Computed values

Al2SbP (space group R-3m) by PET-OMAD-S (machine-learned potential) => volume per atom 19.1 A^3/atom
Sr₂Mg₂AuP₃ (space group P6₃/mmc, hexagonal) by r2SCAN meta-GGA => volume per atom 23.2 A^3/atom
TaW₄IrB₂ (space group I4/mcm, tetragonal) by DFT (PBE) => volume per atom 13.6 A^3/atom
Hg₂GeSe₄ (space group Pmn2₁, orthorhombic) by r²SCAN+rVV10 => volume per atom 27.2 A^3/atom; vs observed: Hg2GeSe4 (I-4): volume 25.93 Å³/atom (diffraction)
TiS (space group P-6m2, hexagonal) by PET-OMAD-S (machine-learned potential) => volume per atom 14.3 A^3/atom; vs observed: TiS (R-3m): volume 14.86 Å³/atom (diffraction)
Pb₃(AsO₄)₂ (space group R-3m, rhombohedral) by r²SCAN+rVV10 => volume per atom 14.2 A^3/atom; vs observed: Pb3(AsO4)2 (P21/c): volume 15.04 Å³/atom (diffraction)
chalcopyrite CuBSe2 (space group I-42d) by r2SCAN meta-GGA => volume per atom 16.9 A^3/atom
Cs4Ni3AlO8 (space group P-4) by r2SCAN meta-GGA => volume per atom 17.4 A^3/atom
AgCrSe₂ (space group R3m, rhombohedral) by r2SCAN meta-GGA => volume per atom 21.2 A^3/atom; vs observed: volume 20.66 Å³/atom (4 K, diffraction)
KGdTe₄ (space group P4/nbm, tetragonal) by DFT (PBE) => volume per atom 35.3 A^3/atom; vs observed: volume 33.85 Å³/atom (diffraction)
fcc Pt, external pressure of 1.5 GPa by GFN1-xTB (tight binding) => volume per atom 17.2 A^3/atom; vs observed: Pt (Fm-3m) at ambient pressure: volume 15.09 Å³/atom (diffraction)
Sc₄Ni₃ (space group I4/mmm, tetragonal) by r2SCAN meta-GGA => volume per atom 17.1 A^3/atom
Hf₂N₂Po (space group P2₁/m, monoclinic) by r²SCAN+rVV10 => volume per atom 18.5 A^3/atom
ordered Ge₀.₅Si₀.₅C (space group R3m, rhombohedral), +1.6% isotropic strain within the (0001) plane by DFT (PBEsol) => volume per atom 11.9 A^3/atom
SnCdTe2 (space group P-4m2) by DFT (PBEsol) => volume per atom 39.3 A^3/atom
TaNiPt₂ (space group I4/mmm, tetragonal) by r²SCAN+rVV10 => volume per atom 14.3 A^3/atom
TiVW₄ (space group P4/mmm, tetragonal) by r2SCAN meta-GGA => volume per atom 15.4 A^3/atom
Ra₂Pb(BO₃)₂ (space group C2/m, monoclinic) by r2SCAN meta-GGA => volume per atom 15.7 A^3/atom
Ca4PdO6 (space group R-3c) by r2SCAN meta-GGA => volume per atom 12.6 A^3/atom
HgPb3 (space group Pm-3m) by r2SCAN meta-GGA => volume per atom 29.5 A^3/atom
PdIn (space group Pm-3m) by r2SCAN meta-GGA => volume per atom 17.4 A^3/atom
zincblende SiC, +1.6% uniaxial deformation along [110] by rSCAN => volume per atom 10.4 A^3/atom; vs observed: unstrained SiC (F-43m): volume 10.35 Å³/atom (diffraction)
AgRu₃ (space group I4/mmm, tetragonal) by DFT (PBEsol) => volume per atom 14.0 A^3/atom
Pt2CuAl (space group P4/mmm) by DFT (PBEsol) => volume per atom 13.6 A^3/atom
CaZn2Sb2 (space group P-3m1) by PET-MAD-S 1.6 (machine-learned potential) => volume per atom 25.4 A^3/atom; vs observed: volume 25.50 Å³/atom (diffraction)
KAs₄O₆Cl (space group P6/mmm, hexagonal) by DFT (PBE) => volume per atom 18.9 A^3/atom; vs observed: volume 17.68 Å³/atom (diffraction)
Hf₂Au (space group I4/mmm, tetragonal) by DFT (PBEsol) => volume per atom 19.8 A^3/atom; vs observed: volume 20.19 Å³/atom (diffraction)
CsCl-type CaTl by DFT-LDA => volume per atom 26.4 A^3/atom; vs observed: volume 28.47 Å³/atom (diffraction)
CaPdCd₂ (space group Pnma, orthorhombic) by r2SCAN meta-GGA => volume per atom 22.3 A^3/atom
TlInThF₆ (space group P-6, hexagonal) by HSE06 hybrid DFT => volume per atom 17.9 A^3/atom
MnCoSn₄ (space group P4/nbm, tetragonal) by r2SCAN meta-GGA => volume per atom 20.0 A^3/atom
Ti₃Te (space group Pm-3m, cubic) by r2SCAN meta-GGA => volume per atom 17.6 A^3/atom